Computed values

compound  symmetry  system  method  remark  result  measured
IrSn  Pm-3m  -  optB88-vdW  doubtful: it includes the strain energy of another functional's geometry  enthalpy of formation 0.14 eV per atom  -
Ti3Ni2IrGa3  P-62m  -  DFT-r2SCAN  -  number of electrons in occupied 3d states per Ti atom 2.9; mean energy of the filled titanium 3d states measured from the Fermi level -2.04 eV; number of electrons in occupied 3d states per Ni atom 8.8; mean energy of the filled nickel 3d states measured from the Fermi level -2.32 eV; number of electrons in occupied 5d states per Ir atom 8.0; mean energy of the filled iridium 5d states measured from the Fermi level -3.49 eV  -
Ca2Ti3O8  P63mc  -  DFT-r2SCAN  -  in-plane (ab) electron effective mass 1.8 m_e; electron effective mass along c 27 m_e  -
cadmoselite (CdSe)  -  Hg substituting for Cd, 1 in 18  PBEsol+D3(BJ)  doubtful: it includes the strain energy of another functional's geometry  ΔE_sub 0.66 eV  -
CuGaSnSe4  I-4  at 300 K  r²SCAN+rVV10  -  intragrain lattice thermal conductivity along a for a grain size of 100 nm 2.7 W/m·K; single-grain lattice thermal conductivity κl (b axis, 100 nm grain) 2.7 W/m·K; κL ∥ c (within one 100 nm grain) 3.0 W/m·K  -
Fm-3m NaBr(100)/Pmn21 Ag3PS4(100) interface  -  -  r²SCAN+rVV10 with HSE06 band edges  -  hole barrier from NaBr into Ag3PS4 -1.48 eV; electron barrier from Ag3PS4 into NaBr 1.56 eV  -
Sr2CuO2F2  I4/mmm  -  DFT-r2SCAN  -  AFM–PM transition temperature TN 225 K; mean-field transition temperature TMF 449 K; Curie-Weiss temperature θCW -295 K; width of the magnon spectrum 541 meV; maximum magnon propagation speed 170 km s⁻¹  -
Hg2In2ThI6  C2/m  -  r²SCAN+rVV10  -  number of electrons in occupied 5d states per Hg atom 10; mean energy of the filled mercury 5d states measured from the valence band edge -4.61 eV; number of electrons in occupied 5s states per In atom 2.0; mean energy of the filled indium 5s states measured from the valence band edge -2.82 eV; number of electrons in occupied 5p states per In atom 1.0; number of electrons in occupied 6d states per Th atom 2.3  -
V2Ru3In  P4/mmm  -  DFT-r2SCAN  -  reflectivity at 450 nm 61 %; reflectivity at 550 nm 61 %; reflectivity at 633 nm 60 %; reflectivity at 650 nm 60 %  -
La3ZnGe3  Imm2  -  DFT-r2SCAN  -  dNN(Zn–Ge) 2.44 Å; nearest-neighbour spacing d(Ge–Ge) 2.60 Å; dNN(La–Ge) 3.17 Å; dNN(La–Zn) 3.18 Å  -
La2TeI2  R-3m  -  r²SCAN+rVV10  -  unscreened intraband plasma energy 2.71 eV; lowest principal unscreened plasma frequency 0.22 eV; lowest plasmon frequency 10.48 eV; quasi-static Q_LSPR (−ε1/ε2) at 633 nm 0.05; solar-weighted absorptance of an optically thick sample 64 %; visible light transmission (VLT) through a 10 nm film 68 %  -
MnNiAs4  P2/m  -  DFT-r2SCAN  -  logarithmic derivative of the magnetic moment with respect to volume 2.07; incompressibility K 74.6 GPa  -
CsFeInCl6  C2  -  r²SCAN+U+rVV10  -  effective mass of holes in the a direction 4.5 m_e  -
MnCN2  P63/mmc  -  GW (G₀W₀@HSE06)  not the ground state  theoretical band gap Eg 3.66 eV  MnCN2 (R-3m): band gap 3.4 eV (powder, 295 K, N K-edge X-ray emission and absorption)
SnSi(PO4)2  C2/m  -  DFT-r2SCAN  -  electron band mass 1.50 m_e  -
Ag4ZrS4  I-42m  -  r²SCAN shifted to the HSE06 gap  -  long-wavelength refractive index 2.49; high-frequency dielectric constant 6.21; real refractive index (589 nm) 2.67; birefringence in the long-wavelength limit 0.067; birefringence at a wavelength of 589 nm 0.070; E_onset (direct absorption, α = 1/μm) 2.88 eV  -